DFT results

Ga5P2As3 in I-4m2 | PET-OMAD-S (machine-learned potential) | ΔHf: -0.34 eV atom⁻¹
CrMnRuSb in F-43m, 99Ru Mössbauer spectrum | r²SCAN | isomer shift (IS) at the Ru site relative to Ru metal: -0.61 mm/s | Mössbauer quadrupole coupling of ruthenium: 0.00 mm/s
rhombohedral La2NiMnO6 in No. 148 | GW (G₀W₀@r²SCAN) | calculated direct gap Eg^dir: 3.22 eV | calculated electronic band gap Eg with SOC included: 2.72 eV | VBM splitting between the two spin channels: 0.05 eV | CBM splitting between the two spin channels: 0.45 eV | renormalisation factor Z at the valence-band maximum: 0.71 | quasiparticle residue at the bottom of the conduction band: 0.71; vs expt.: La2NiMnO6 (monoclinic B-site ordered double perovskite, P21/c): band gap 1.42 eV (ceramic, UV-visible absorption)
La7Ni2Ag in No. 127 | r²SCAN | per-atom electron population of the occupied Ag(4d) states: 9.7 | barycentre of the filled part of the Ag 4d band referenced to the Fermi energy: -4.95 eV